compound, symmetry, system, method, remark, result, observed
CdPb4Te5(100), No. 12, 11.6 Å film, r2SCAN-L, -, valence band maximum below the vacuum level 4.50 eV, -
AgNb3, No. 129, -, DFT-r2SCAN, -, ρ 8.989 g/cm³; mean NN distance 2.817 Å; a-axis lattice constant 3.339 Å; lattice constant c 12.81 Å; Ag-site bond length averaged over the 14 nearest neighbours 3.035 Å, -
V6BC3, No. 12, -, DFT-HSE06, doubtful: it includes the strain energy of another functional's geometry, mixing energy relative to V3C2 and V3B2 in the Cmcm structure 47.47 meV atom⁻¹, -
GaO, Imm2, -, DFT-r2SCAN, -, specific heat at constant volume at 298 K 0.452 kJ/(kg K), -
Au5Ta, -, "(10-10) film, about 13 Å thick ({11-20} on the underlying hexagonal axes)", DFT-PBEsol, -, N(E) within ~0.2 eV of EF 0.587 states/eV per atom, -
Zn5Ag7Mg, No. 44, -, DFT-r2SCAN, -, DOS at the Fermi level 0.29 per eV per atom, -
Ba2Si5N8, Pmn21, at 600 K, DFT-r2SCAN, -, lattice thermal conductivity along the a axis within a single 100 nm grain 4.3 W/mK; intragrain lattice thermal conductivity along b for a grain size of 100 nm 3.1 W/mK; phonon thermal conductivity in the c direction inside one 100 nm grain 3.8 W/mK, -
thortveitite-type Mg2P2O7, -, -, DFT-HSE06, -, volume per atom 10.7 Å³ per atom, volume 10.69 Å³/atom (diffraction)